Simulation summary

Within r2SCAN + SOC, RbGaCr2O8 [C2/m] is found to have a spin splitting of the valence band of 0.00 meV, a valence-band spin-splitting constant of 0.00 eV Å, a conduction-band spin splitting Δc of 0.00 meV and a k-linear conduction-band spin-splitting coefficient of 0.00 eV Å. Ca2BiF [P4/nmm, no. 129] was studied in PBEsol, where its CBM effective mass equals 0.82 m_e. Within r²SCAN, HfZrMo4O16 [C2] (-1% biaxial strain in the (001) plane) is found to have a lattice parameter a of 11.39 Å, a cell parameter along the b axis of 7.778 Å, a c of 7.456 Å, a ρ of 5.372 g/cc, a nearest-neighbor distance averaged over all atoms of 1.828 Å and a shortest Hf–neighbor distance in the first coordination shell of 2.089 Å. CrNi2Zn [P4/mmm, no. 123] was studied in r²SCAN, where its mean imaginary dielectric constant ε₂ due to interband transitions at wavelengths of 800 to 2500 nm equals 44. Ga2AlCrSe6 [C2/c, no. 15] was studied in r²SCAN, where its formation energy equals -0.75 eV atom⁻¹. La3CdAlS7 [P6_3, no. 173] was studied in r²SCAN, where its energy above the convex hull equals 10 meV atom⁻¹, its cohesive energy equals 5.08 eV atom⁻¹ and its ρ equals 4.59 g/cc. K_Sc in KScO2 [R-3m, no. 166] was studied in r2SCAN with HSE06 band edges (remark: further charges may be stable), where its ZPL position for electron capture by a center of charge -1 equals 3.66 eV, its dFC (electron capture, initial charge state -1) equals 1.10 eV, its mean phonon energy ħω for electron capture at q = -1 equals 51 meV, its lower limit on the Huang–Rhys factor for electron capture by a center of charge -1 equals 21.7, its classical electron capture barrier for charge state -1 equals 1.48 eV and its luminescence peak if a centre of charge -1 captures an electron radiatively equals 2.56 eV. Within r²SCAN, Sc2MgZn2 [P4/mbm] is found to have an unscreened Drude ħω_p of 3.53 eV, a smallest principal value of unscreened ħω_p of 2.68 eV, a lowest plasmon frequency of 3.38 eV, an optical transparency window width ΔE above the plasmon of 0.00 eV, a negative of the ratio of the real to the imaginary part of the permittivity at 633 nm of 0.23 and a percentage of solar radiation absorbed by an opaque slab of 37 %. Within PBEsol, a (10-10)-oriented surface of Nb4Mn6NiBe [P-3m1, no. 164] (spin polarization neglected) is found to have a workfunction of 4.20 eV. La2Ni7Al12 [P-6, no. 174] was studied in r²SCAN, where its absorption cross section per particle volume (C_abs/V) for a small sphere immersed in water, 400 to 700 nm equals 13 μm²/μm³ and its absorption cross section per particle volume (C_abs/V) for a small sphere immersed in water, 700 to 1350 nm equals 5.6 μm²/μm³. Cmcm ZrSi(001) on I4/mcm AgAuF4(112) was studied in r2SCAN+rVV10, where its shortest film–substrate distance equals 1.70 Å and its dipole-induced potential shift at the interface equals -2.79 eV. Cs2NaFeCl6 double perovskite [Fm-3m, no. 225] (+1.5% [001]/[110] shear strain) was studied in HSE06 (remark: without LO-TO splitting), where its highest-frequency Γ mode without LO–TO splitting equals 286 1/cm. Experiment gives unstrained Cs2NaFeCl6 (Fm-3m) a highest zone-centre phonon of 299.7 cm⁻¹ (single crystal, 110 K, polarised Raman scattering). Free holes in SrYScTe4 [P2/m, no. 10] was studied in r2SCAN + SOC (remark: The undoped crystal's own electrons and holes change the coefficient by 10 μV/K or more up to 10¹⁸ per cm³ at 600 K and up to 10¹⁹ at 900 K, and the second set's often at heavier doping and lower temperature too. Those values hang on the gap, and on giving electrons and holes the same relaxation time. r2SCAN usually makes a gap too narrow. HSE06 gives these bands a gap of 0.73 eV), where its max. power factor/τ (T = 300 K) equals 2.8 ×10¹⁰ W/(m K² s), its max. power factor/τ (T = 600 K) equals 9.4 ×10¹⁰ W/(m K² s) and its max. power factor/τ (T = 900 K) equals 17 ×10¹⁰ W/(m K² s). Within r²SCAN, ordered CaPd2Ge1.5Si0.5 [P-4m2, no. 115] is found to have an absorption cross section per particle volume (C_abs/V) for a small sphere immersed in water, 400 to 700 nm of 36 μm²/μm³ and an absorption cross section per particle volume (C_abs/V) for a small sphere immersed in water, 700 to 1350 nm of 3.7 μm²/μm³. Ru2Co3Si10 [R-3m] (at 2.5 GPa) was studied in MACE-MPA-0 (machine-learned potential), where its atomic volume equals 13.6 A^3/atom. CdSnGeAsP [P1] was studied in r2SCAN + SOC (remark: The undoped crystal's own electrons and holes change the coefficient by 10 μV/K or more up to 10²⁰ per cm³ at 300 K, up to 10²⁰ at 600 K and up to 10²⁰ at 900 K, and the second set's often at heavier doping and lower temperature too. Those values, of which some even have their sign reversed, hang on the overlap, and on giving electrons and holes the same relaxation time. r2SCAN can close a real gap. HSE06 gives these bands a gap of 0.04 eV), where its S_undoped(300 K) equals -23 μV/K, its S_undoped(600 K) equals -38 μV/K and its S_undoped(900 K) equals -36 μV/K. ScIr2In [Fm-3m, no. 225] (spin-orbit: if heavy) was studied in Ziman's formula (on r2SCAN's electron-phonon coupling, with PBEsol's spin-orbit correction), where its temperature coefficient of the phonon-limited resistivity at 300 K (r2SCAN, with any spin-orbit correction) equals 0.356 % per K. Y3Cu11 [Immm, no. 71] was studied in r²SCAN, where its width of the energy range where the principal components of Re ε differ in sign equals 0.00 eV and its mean imaginary dielectric constant ε₂ due to interband transitions at wavelengths of 800 to 2500 nm equals 47. Within HSE06, Ca2MnZrO6 [P21/c] is found to have a maximum absolute local magnetic moment on Mn (atomic-sphere integration) of 2.63 μ_B. ordered Al0.5Ga0.5Te [Cm, no. 8] was studied in HSE06+D3, where its atomic volume equals 31.3 A^3/atom. La_Ba in BaCu2GeS4 [P3_121, no. 152] (Δμ at the growth limit of lowest defect ΔHf) was studied in r2SCAN with HSE06 band edges, where its defect formation energy at the valence band maximum (q = +1) equals -0.72 eV, its defect formation energy at the valence band maximum (q = 0) equals 1.56 eV and its defect formation energy at the valence band maximum (q = -1) equals 3.27 eV. Within PBEsol, LiBi2NbO6 [R3] (remark: without LO-TO splitting) is found to have a highest-frequency Γ mode without LO–TO splitting of 713 1/cm. Cs2PbBe2Se4 [C2/m] was studied in r2SCAN+rVV10, where its computed direct gap Eg^dir equals 1.73 eV and its computed electronic band gap Eg with SOC included equals 1.29 eV. Within r²SCAN, Ba2Sr(AsO4)2 [R-3m, no. 166] is found to have a mh* (ab plane) of 5.9 m_e and a hole eff. mass (c direction) of 2.1 m_e.